DFT results

When CaRu2Si2Sr [P4mm, No. 99] is calculated with r²SCAN, the volume is 21 Å³/atom.
When Ca3Sc3Sn2TaO14 [P321] is calculated with r²SCAN, the volume is 14 Å³/atom.
When C6H16Cl4CoN2 (C2/c) is measured, the volume is 10.96 Å³/atom (293 K, diffraction). When C6H16Cl4CoN2 [C2/c, No. 15] is calculated with r2SCAN+rVV10, the volume is 10 Å³/atom.
We ran GGA-PBEsol on Al3Cu2Sc [P6/mmm, No. 191] and found that its volume is 15 Å³/atom.
We ran SCAN+rVV10 on ordered In0.75Al0.25Sb [Pmm2, No. 25] and found that its volume is 33 Å³/atom.
Measurements on Ba8O22V7 (R-3m) find a volume of 14.90 Å³/atom (diffraction). We ran r2SCAN+U on Ba8O22V7 [C2/m, No. 12] and found that its volume is 15 Å³/atom.
We ran r²SCAN on InSnF4 [P-1] and found that its volume is 18 Å³/atom.
We ran r2SCAN+rVV10 on PSSb [P1, No. 1] and found that its volume is 26 Å³/atom.
We ran r2SCAN+rVV10 on La2NpRb2S6 [C2/m, No. 12] and found that its volume is 32 Å³/atom.
When Ge2PPd6 [P-62m, No. 189] is calculated with r²SCAN, the volume is 15 Å³/atom.
We ran DFT-LDA on AuCu2Sn [I-4m2, No. 119] and found that its volume is 15 Å³/atom.
When GaIrLiTa [F-43m, No. 216] is calculated with r²SCAN, the volume is 14 Å³/atom.